Simulation summary

We ran DFT-r2SCAN on Mg5Au2Sn2 in Cmce and found that its energy above the hull (EAH) is 98 meV atom⁻¹, its cohesive energy is 2.75 eV atom⁻¹, its DOS(E_F) is 0.31 per eV per atom, its bare Sommerfeld coefficient is 6.66 mJ/(mol K²), its ρ_calc is 6.34 g/cc and its ΔH_f (incl. SOC) is -0.324 eV atom⁻¹.

When AlAuY2 in #38 is calculated with DFT-r2SCAN, the energy above the hull (EAH) is 30 meV atom⁻¹, the cohesive energy is 4.51 eV atom⁻¹, the DOS(E_F) is 0.69 per eV per atom, the bare Sommerfeld coefficient is 6.48 mJ/(mol K²), the ρ_calc is 6.85 g/cc and the ΔH_f (incl. SOC) is -0.716 eV atom⁻¹.

When Al5NiSc3 in #189 is calculated with DFT-r2SCAN, the energy above the hull (EAH) is 0.0 meV atom⁻¹, the cohesive energy is 4.44 eV atom⁻¹, the DOS(E_F) is 0.30 per eV per atom, the bare Sommerfeld coefficient is 6.39 mJ/(mol K²) and the ρ_calc is 3.45 g/cc.

When CoTiZn in #63 is calculated with DFT-r2SCAN, the energy above the hull (EAH) is 78 meV atom⁻¹, the cohesive energy is 3.87 eV atom⁻¹, the DOS(E_F) is 0.53 per eV per atom, the bare Sommerfeld coefficient is 3.72 mJ/(mol K²) and the ρ_calc is 7.16 g/cc.

We ran DFT-r2SCAN on Pd3SnSb2 in P21/m and found that its energy above the hull (EAH) is 80 meV atom⁻¹, its cohesive energy is 3.82 eV atom⁻¹, its DOS(E_F) is 0.44 per eV per atom, its bare Sommerfeld coefficient is 6.18 mJ/(mol K²), its ρ_calc is 9.27 g/cc and its ΔH_f (incl. SOC) is -0.371 eV atom⁻¹.

We ran DFT-r2SCAN on Ca2N2Ni3 in #64 and found that its energy above the hull (EAH) is 56 meV atom⁻¹, its cohesive energy is 4.55 eV atom⁻¹, its DOS(E_F) is 0.37 per eV per atom, its bare Sommerfeld coefficient is 6.16 mJ/(mol K²) and its ρ_calc is 4.37 g/cc.

We ran DFT-r2SCAN on AuScZn2 in #225 and found that its energy above the hull (EAH) is 42 meV atom⁻¹, its cohesive energy is 3.08 eV atom⁻¹, its DOS(E_F) is 0.27 per eV per atom, its bare Sommerfeld coefficient is 2.56 mJ/(mol K²), its ρ_calc is 9.64 g/cc and its ΔH_f (incl. SOC) is -0.502 eV atom⁻¹.

When C15 GdPt2 is calculated with DFT-r2SCAN, the energy above the hull (EAH) is 17 meV atom⁻¹, the cohesive energy is 6.27 eV atom⁻¹, the DOS(E_F) is 0.48 per eV per atom, the bare Sommerfeld coefficient is 3.39 mJ/(mol K²), the ρ_calc is 16.08 g/cc and the ΔH_f (incl. SOC) is -1.130 eV atom⁻¹. Experimentally, GdPt2 (Fd-3m) has a formation enthalpy of -299.9 kJ/mol (powder, direct synthesis calorimetry).

We ran DFT-r2SCAN on Ag5BiS6 in C2/m and found that its energy above the hull (EAH) is 70 meV atom⁻¹, its cohesive energy is 2.97 eV atom⁻¹, its DOS(E_F) is 0.44 per eV per atom, its bare Sommerfeld coefficient is 12.4 mJ/(mol K²), its ρ_calc is 6.41 g/cc and its ΔH_f (incl. SOC) is -0.080 eV atom⁻¹.

When Al3Mn4Ti2 in #164 is calculated with DFT-r2SCAN, the energy above the hull (EAH) is 23 meV atom⁻¹, the cohesive energy is 3.99 eV atom⁻¹, the DOS(E_F) is 0.46 per eV per atom, the bare Sommerfeld coefficient is 9.63 mJ/(mol K²) and the ρ_calc is 5.15 g/cc.

When AlCa4P in #13 is calculated with DFT-r2SCAN, the energy above the hull (EAH) is 84 meV atom⁻¹, the cohesive energy is 3.14 eV atom⁻¹, the DOS(E_F) is 0.31 per eV per atom, the bare Sommerfeld coefficient is 4.32 mJ/(mol K²) and the ρ_calc is 1.80 g/cc.

When Cu13Ge3MnS16 in #218 is calculated with DFT-r2SCAN, the energy above the hull (EAH) is 0.0 meV atom⁻¹, the cohesive energy is 3.86 eV atom⁻¹, the DOS(E_F) is 0.39 per eV per atom, the bare Sommerfeld coefficient is 30.4 mJ/(mol K²) and the ρ_calc is 4.60 g/cc.

We ran DFT-r2SCAN on TiW in #129 and found that its energy above the hull (EAH) is 60 meV atom⁻¹, its cohesive energy is 6.32 eV atom⁻¹, its DOS(E_F) is 0.84 per eV per atom, its bare Sommerfeld coefficient is 3.96 mJ/(mol K²), its ρ_calc is 11.72 g/cc and its ΔH_f (incl. SOC) is 0.020 eV atom⁻¹.

When SnTeY2 in #166 is calculated with r2SCAN+rVV10, the energy above the hull (EAH) is 12 meV atom⁻¹, the cohesive energy is 4.95 eV atom⁻¹, the DOS(E_F) is 0.16 per eV per atom, the bare Sommerfeld coefficient is 1.52 mJ/(mol K²), the ρ_calc is 5.90 g/cc and the ΔH_f (incl. SOC) is -1.287 eV atom⁻¹.

When PS2SnY4 in #10 is calculated with DFT-r2SCAN, the energy above the hull (EAH) is 76 meV atom⁻¹, the cohesive energy is 5.42 eV atom⁻¹, the DOS(E_F) is 0.29 per eV per atom, the bare Sommerfeld coefficient is 5.44 mJ/(mol K²), the ρ_calc is 4.93 g/cc and the ΔH_f (incl. SOC) is -1.792 eV atom⁻¹.

We ran DFT-r2SCAN on GeMn2 in #139 and found that its energy above the hull (EAH) is 25 meV atom⁻¹, its cohesive energy is 3.60 eV atom⁻¹, its DOS(E_F) is 0.51 per eV per atom, its bare Sommerfeld coefficient is 3.60 mJ/(mol K²) and its ρ_calc is 6.82 g/cc.